At the DFT (r2SCAN) level, LiBaMnSb2 (I-4m2) shows a cell volume per atom of 27.3 Å3/atom.

At the PET-OMAD-S (machine-learned potential) level, ordered Cd0.5Hg0.5Se (R3m, #160) shows a cell volume per atom of 28.5 Å3/atom.

According to DFT (r2SCAN), a free-standing 2D crystal of FeI2 (iron iodide) (bilayer, parallel stacking, I above subsurface I) has an average DOS within approximately ±0.2 eV of the Fermi level of 0.893 states/eV per atom, a spin polarization P close to the Fermi level of -100 % and a largest on-site spin moment of 3.505 Bohr magnetons.

According to DFT (r2SCAN), N3H12Ga2P3O12 (C2/c, #15) has a frequency of the highest optical mode at q = 0 neglecting LO–TO splitting of 3530 cm^-1, a phonon frequency ω of the strongest Raman-active mode with 700 < ω < 1400 cm⁻¹ of 1013 cm^-1, a differential Raman cross-section per unit volume of the most intense peak between 700 and 1400 cm⁻¹ of 13.2 10⁻⁹ per cm and steradian, a differential Raman cross-section per unit volume summed over all non-LO lines between 700 and 1400 cm⁻¹ of 37.7 10⁻⁹ per cm and steradian and a fraction of the full spectrum's integrated Raman intensity due to the strongest line from 700 to 1400 cm⁻¹ of 4 %.

According to revPBE, KYS2 (potassium yttrium sulfide) (R-3m, #166) (at p = 4 GPa) has a calculated minimum direct band gap of 3.012 eV.

At the r²SCAN+rVV10 level, Tl3NbS4 (thallium niobium sulfide) (I-43m, #217) shows a bulk elastic modulus of 28 GPa.

According to DFT (r2SCAN), Ti2CSn MAX phase (P63/mmc, #194) has a formation energy from the elements of -0.84 eV atom⁻¹.

According to DFT (r2SCAN), PdRhO2 (P63/mmc) has a net magnetic moment μ of 0.00 Bohr magnetons per atom.

According to DFT (r2SCAN), Sr4GaGe (strontium gallium germanide) (Cm, #8) (non-spin-polarized) has a D_calc of 3.52 g/cm^3 and an electronic DOS g(EF) of 0.723 per eV per atom.

According to HSE06@PBE, HfSiC2 (P3m1) (at 2 GPa) has a calculated energy gap of 1.93 eV.

At the DFT (r2SCAN) level, D022 Pd3Nb shows a net magnetic moment μ of 0.00 Bohr magnetons per atom.

According to DFT-PBE, H in Pd (100 ppm vacancies, 160°C) has an Em of 0.251 eV and a binding energy at the trapping site of 0.150 eV.

At the DFT-PBE level, vacancy-ordered double perovskite Cs2TeCl6 (Fm-3m) shows a cell volume per atom of 35.9 Å3/atom. When it is measured, the volume is 31.69 Å³/atom (diffraction).

At the DFT-PBE level, AuGa2 intermetallic (Fm-3m, #225) shows an average DOS within approximately ±0.2 eV of the Fermi level of 0.328 states/eV per atom and a Fermi-surface average of vF of 11.15 10⁵ m/s.

At the PET-OMat-S (machine-learned potential) level, ordered In2Si0.5Ge1.5O7 (R-3m, #166) (-3% strain along [1-100], no Poisson relaxation) shows an elastic strain energy of 9.793 meV per atom and a uniaxial normal stress (compression negative) of -10.13 GPa.

At the r²SCAN+D4 level, HfTiCl4 (P1) shows a net magnetic moment μ of 0.11 Bohr magnetons per atom.